Benchmark for CoAl2O4 (Fd-3m)

### Heat capacity at 300 K
| source | value | notes |
|---|---|---|
| a learned potential, quasi-harmonic to first order, at constant pressure, without any electrons' part, on a structure that the potential relaxed and DFT didn't | 118.3 J/(K mol CoAl2O4) | calculated |
| expt. | 132.23 J/(mol K) | heat capacity, 298 K |

### Thermal expansion at 300 K
| source | value | notes |
|---|---|---|
| a learned potential, quasi-harmonic to first order, on a structure that the potential relaxed and DFT didn't | 5.2 10⁻⁶/K | calculated |
| expt. | 8.5 10⁻⁶/K | spinel |
| expt. | 8.52 10⁻⁶/K | 298 to 1273 K |
| expt. | 8.7 10⁻⁶/K | spinel, mean value |
| expt. | 8.72 10⁻⁶/K | powder, 298 to 1273 K, high-temperature X-ray diffraction |

### Density
| source | value | notes |
|---|---|---|
| r2SCAN meta-GGA | 4.43 g/cm³ | calculated |
| DFT (PBE) | 4.316 g/cm³ | calculated |
| HSE06 hybrid DFT | 4.43 g/cm³ | calculated |
| DFT-LDA | 4.573 g/cm³ | calculated |
| r²SCANh | 4.46 g/cm³ | calculated |
| r²SCAN+U+rVV10 | 4.44 g/cm³ | calculated |
| r²SCAN+rVV10 | 4.46 g/cm³ | calculated |
| DFT (PBEsol) | 4.448 g/cm³ | calculated |
| r²SCAN+U | 4.41 g/cm³ | calculated |
| expt. | 4370 kg/m³, or 4.37 g/cm³ | 291 K |
| expt. | 4.5 g/cm³ | spinel, X-ray density |
| expt. | 4.44 g/cm³ | spinel, X-ray density |
| expt. | 4.43 g/cm³ | spinel |

### C12
| source | value | notes |
|---|---|---|
| r²SCAN+U | 170 GPa | calculated |
| expt. | 170.3 GPa | single crystal, ultrasonic |

### C11
| source | value | notes |
|---|---|---|
| r²SCAN+U | 294 GPa | calculated |
| expt. | 290.5 GPa | single crystal, ultrasonic |

### Curie-Weiss temperature
| source | value | notes |
|---|---|---|
| r²SCAN+U | -58 K | calculated |
| expt. | -89 K | spinel, 4% inversion |
| expt. | -109 K | by SQUID magnetometry, on a powder |
| expt. | -104 K | spinel, 8% Co on B site, magnetic susceptibility |